Task: estimate the r2SCAN+rVV10 result for tetragonal Br6RuTl2 [P4/mnc].
Answer: E_above_hull 0.0 meV per atom, cohesive energy (E_coh) 2.93 eV atom⁻¹, calculated density 6.27 g/cm3 and E_form (SOC) -0.639 eV atom⁻¹

Task: estimate the PBEsol+DMFT at 600 K with a fixed double counting result for rhombohedral Co8GaMn4Si3 [R-3m].
Answer: share of the density of states projected onto magnetic ions at the poorer gap edge in dynamical mean-field theory (0 if there is no gap or a wide band sets it) 0.00 % and DMFT lasting moment m averaged over the Mn sites 3.31 μB

Task: estimate the DFT-r2SCAN result for tetragonal BaGeSc [P4/nmm].
Answer: incompressibility 38 GPa

Q: What does r2SCAN+SOC give for the neutral Rh vacancy (VRh) in trigonal Ga3Hf3NiRh2 [P31m] (periodic cell with 27 atoms)?
A: The DOS within ~0.4 eV of E_F is 0.494 states/eV per atom.

Task: estimate the DFT-r2SCAN result for orthorhombic In3Sn3Y2 [Pmmm].
Answer: density of states at the Fermi level with spin-orbit coupling 0.43 per eV per atom

Task: estimate the DFT-HSE06 result for β-MnO2 [P4_2/mnm].
Answer: calculated band-gap energy 1.76 eV
In experiments on it, the band gap is 0.26 eV (powder).

Q: What does DFT-r2SCAN give for pseudocubic P4Si3 [P-43m]?
A: The a-axis lattice thermal conductivity at room temperature (r2SCAN, phonon BTE) is 38.95 W/(m K), the κ_lat,b (300 K, BTE, r2SCAN) is 38.95 W/(m K), the κ_L,c(300 K) from DFT (r2SCAN) + phonon BTE is 38.95 W/(m K), the thermal-conductivity-weighted median phonon mean free path at room temperature from r2SCAN BTE calculations is 122.1 nm, the isotope-pure κ_ph at room temperature, averaged over directions (BTE, r2SCAN) is 39.75 W/(m K) and the fractional four-phonon contribution to the inverse lifetime of heat-carrying phonons at room temperature from Boltzmann transport theory at the r2SCAN level is 4.3 %.

Task: estimate the r2SCAN shifted to the HSE06 gap result for trigonal MgO6PaPu [P-31c].
Answer: ordinary-ray index of refraction at a wavelength of 589 nm 2.23 and index of refraction for c-polarized light (589 nm) 2.19